Simulation summary

C9H10O3 (P21, No. 4) was studied in r²SCAN+rVV10, where its mean Bader basin volume V_Bader of C equals 9.9 Å³, its mean Bader basin volume V_Bader of H equals 6.2 Å³ and its mean Bader basin volume V_Bader of O equals 15.0 Å³. Within r2SCAN meta-GGA, Pd3 Sc2 Ti1 (Cmmm, No. 65) is found to have a colour parameter L* of 69, an a* value of 12, a b* value of 6 and a chroma C* of 14. Within r2SCAN meta-GGA, B1 Br2 C1 Ca3 N1 (Pnma, No. 62) is found to have a hole effective mass along the b axis of 1.3 mₑ, an effective mass of holes in the c direction of 6.7 mₑ and a mh* (∥ a) of 15 mₑ. Within r²SCAN+SOC, Ag1 Cu1 F5 (P-1, No. 2) is found to have an Ag orbital moment for magnetization along [1 −0.04 −0.06] of 0.013 μB, a Cu orbital moment for magnetization along [1 −0.04 −0.06] of 0.046 μB, an Ag orbital moment for magnetization along [0.81 1 0.80] of 0.022 μB and a Cu orbital moment for magnetization along [0.81 1 0.80] of 0.060 μB. Within DFT (PBEsol), Pd2 Pt1 W1 (I4/mmm, No. 139) ((001) in-plane biaxial strain of +3%) is found to have a V/N of 15.1 Å³ per atom. Within r²SCAN+rVV10, Cl9 Hg2 Rb3 Sr1 (P-3m1, No. 164) is found to have an E_hull of 67 meV atom⁻¹, a cohesive energy of 3.00 eV atom⁻¹, a theoretical density of 3.80 g/cc and a SOC-corrected formation energy of -1.810 eV atom⁻¹. Within r2SCAN meta-GGA, Pb3 Se1 Sn2 Te4 (I4mm, No. 107) (+1.2% [100] uniaxial strain) is found to have a lowest optical-branch frequency at the BZ center (negative for an imaginary mode) of -47.26 cm⁻¹. Within a hybrid's calculation of manganese's light (HSE06 ΔSCF on r²SCAN+U's structure, scaled to measurement), O3 Sr1 Zn2 (Immm, No. 71) is found to have an emission energy Eem of Mn²⁺ of 1.536 eV. Within r2SCAN meta-GGA, P1 Rh1 Sc1 (P-62m, No. 189) is found to have a calculated bandgap energy of 0.00 eV. Holes in AgTaO3 (P4/mbm) was studied in r²SCAN+SOC, where its absolute Seebeck coefficient S(T = 600 K) at doping level N = 1e+18 cm⁻³ equals 748 μV/K, its absolute Seebeck coefficient S(T = 600 K) at doping level N = 1e+19 cm⁻³ equals 550 μV/K, its absolute Seebeck coefficient S(T = 600 K) at doping level N = 1e+20 cm⁻³ equals 358 μV/K and its absolute Seebeck coefficient S(T = 600 K) at doping level N = 1e+21 cm⁻³ equals 201 μV/K. Within HSE06 hybrid DFT, the sulfur self-interstitial (S_i) in Bi2 S1 Se2 (Pnma, No. 62) is found to have a (0/2+) transition level above the valence band of 0.64 eV, a (0/2+) transition level below the conduction band of 0.90 eV, a (2-/0) transition level above the valence band of 1.41 eV and a (2-/0) transition level below the conduction band of 0.12 eV. Within r2SCAN meta-GGA, As1 P1 Rh2 Ti2 (P-4m2, No. 115) is found to have a theoretical density of 6.970 g/cc, a nearest-neighbor distance averaged over all atoms of 2.499 Å, a lattice parameter a of 4.092 Å, a lattice constant c of 5.797 Å and an average distance from the Ti site to its 4 nearest neighbors of 2.508 Å.